Formula, Symmetry, System, Theory, Remark, Result, measured
ZrIr, Pm-3m, -, AM05, -, spin moment of iridium 0.00 μB, -
Ag2PuCl6, No. 14, -, r2SCAN+rVV10, -, effective mass of holes at 7° to the a-axis 2.0 m₀; m* of holes at 7° from the normal to (001) 6.2 m₀; mh* (∥ b) 6.7 m₀, -
Ba2Ga3Sn, No. 25, -, r²SCAN, -, bulk modulus K 42 GPa, -
Pb2Pa2O7, No. 65, H_i defect, "r2SCAN, against HSE06's band edges", -, EC − ED 0.66 eV; depth of the deepest CTL from the closest band edge 0.66 eV; acceptor ionization energy ΔEA from the valence band edge 2.54 eV; formation energy of interstitial H⁺ with the Fermi level at the valence band maximum -1.09 eV, -
AgTiVO5, No. 14, -, r2SCAN+rVV10, -, cell volume per atom 12.9 A^3/atom, -
La2PtCu3, Pmm2, -, HISS, -, calculated band-gap energy 0.00 eV, -
TiAuAl, No. 194, -, GGA-PBEsol, -, cell volume per atom 15.9 A^3/atom, -
KHAs2O6, P21/c, -, r²SCAN, -, 4p orbital population per As atom (occupied states) 1.2; VBM-referenced center of mass of the occupied As 4p partial DOS -5.13 eV; 2p orbital population per O atom (occupied states) 5.0; VBM-referenced center of mass of the occupied O 2p partial DOS -2.39 eV, -
ZnGaAlTeSe3, No. 1, -, r2SCAN+rVV10, -, bulk modulus K 45 GPa, -
Sr7Sn3O2, No. 65, -, r²SCAN, -, formation enthalpy -1.45 eV/atom, -
Y3Pd3Zn, No. 63, -, r²SCAN, -, Vzz(Zn) 7.54 ×10²¹ V/m²; (Vxx − Vyy)/Vzz at the Zn site 0.26; Zn NQCC (absolute value) 22.3 MHz; max. NQR freq. (Zn) 6.59 MHz, -
Y5Ni2Ge, No. 140, -, r²SCAN, -, unscreened plasma energy of the conduction electrons 2.05 eV; lowest plasmon frequency 13.53 eV; localized surface plasmon resonance quality factor −ε1/ε2 at 633 nm 0.18; solar absorptivity of the opaque material 44 %; VLT (10 nm film) 30 %; hyperbolic bandwidth 0.00 eV, -
Ag8Ga7MoO16, No. 166, (10-11)-oriented surface, r²SCAN, -, surface energy γ 1.15 J m⁻², -
interface between Ga(010) and rutile-structured TiO2(101), -, -, r2SCAN+rVV10, -, interface spacing 1.69 angstrom, -
Y2Ni5Zn5, No. 47, -, r²SCAN, -, N(EF) 0.54 per eV per atom, -
La4MgAgPb2, No. 123, 1 + 1 superlattice, GGA-PBEsol, -, electronic density of states near the Fermi level (within about 0.4 eV) 0.876 states/eV per atom; shear modulus (VRH average) 16.79 GPa; VRH Young's modulus 45.44 GPa; Poisson's ratio (Voigt–Reuss–Hill average) 0.353; longitudinal sound velocity vl (polycrystalline) 3.086 km s⁻¹; shear sound speed (polycrystalline) 1.469 km s⁻¹, -
Ba3FeSb2O9, No. 12, -, r2SCAN+U, -, 5p orbital population per Ba atom (occupied states) 5.9; barycentre of the filled part of the Ba 5p band referenced to the Fermi energy -11.95 eV; 3d orbital population per Fe atom (occupied states) 6.1; barycentre of the filled part of the Fe 3d band referenced to the Fermi energy -3.68 eV; 5s orbital population per Sb atom (occupied states) 0.7; barycentre of the filled part of the Sb 5s band referenced to the Fermi energy -9.67 eV, -
Na2ZnSn2S6, Fdd2, -, B3LYP, -, a-axis length 13.226 angstrom; cell length b 24.529 angstrom; c lattice constant 7.476 angstrom, "a = 12.951, b = 23.58, c = 7.285 Å (293 K, diffraction, on the paper's own axes)"
Y2ScRh3, P4/mmm, -, r²SCAN, -, bulk modulus K 126 GPa, -
TiTaAl, No. 194, -, LDA, -, electronic density of states near the Fermi level (within about 0.2 eV) 0.416 states/eV per atom, -
HfFeSi, No. 62, -, r²SCAN, -, Js 0.52 T; spin polarisation at the Fermi level -70 %, -
Sb2S3(100) (Pnma)/CaF2(110) (Fm-3m) interface, -, -, r2SCAN+rVV10, -, ideal work of separation 0.28 J m⁻²; shortest interatomic distance across the interface 2.82 angstrom; interface dipole Δ 0.63 eV, -
glassy S63.2As22Te14.8, -, -, r2SCAN+D3, a learned potential made the glass, energy of formation (E_form) 0.017 eV/atom, -
Cs2AgAs, No. 63, -, r²SCAN, -, ΘD (elastic) 115.6 K, -
CrSbS4, No. 12, -, r2SCAN+rVV10, -, me*[010] 0.99 m₀; electron effective mass at 6° from the normal to the ab plane 1.9 m₀; electron mass 6° off the a-axis 4.6 m₀, -
MgCdSeS, P3m1, -, r2SCAN+rVV10, -, ΔE_hull 64 meV per atom; cohesive energy per atom 3.38 eV/atom; ρ_calc 4.05 g/cm³, -
Ta4Mo, No. 87, -, r²SCAN, -, Ta 5d PDOS at EF (states/eV/Ta atom) 0.96; Mo 4d PDOS at EF (states/eV/Mo atom) 0.51, -
Sm2Te4O11, No. 15, -, r²SCAN, -, me* 2.00 m₀, -
2H β-GaSe, -, -, HSE06+D3, -, cell volume per atom 25.2 A^3/atom, volume 24.24 Å³/atom (diffraction)
t-ZrO2, -, S_O defect, HSE, further charges may be stable, ε(+2/0) − Ev 2.62 eV; Ec − ε(+2/0) 3.09 eV, -
InAlP2, P-4m2, "interstitial Al, in the growth that favours it most", r2SCAN with HSE06 band edges, further charges may be stable, formation energy in the +3 charge state with the Fermi level at the valence band maximum 0.05 eV; formation energy in the +2 charge state with the Fermi level at the valence band maximum 1.08 eV; formation energy in the +1 charge state with the Fermi level at the valence band maximum 2.51 eV; formation energy in the 0 charge state with the Fermi level at the valence band maximum 4.62 eV; formation energy in the -1 charge state with the Fermi level at the valence band maximum 6.57 eV, -
ZrPdCu, No. 107, -, r²SCAN, -, calculated band-gap energy 0.00 eV, -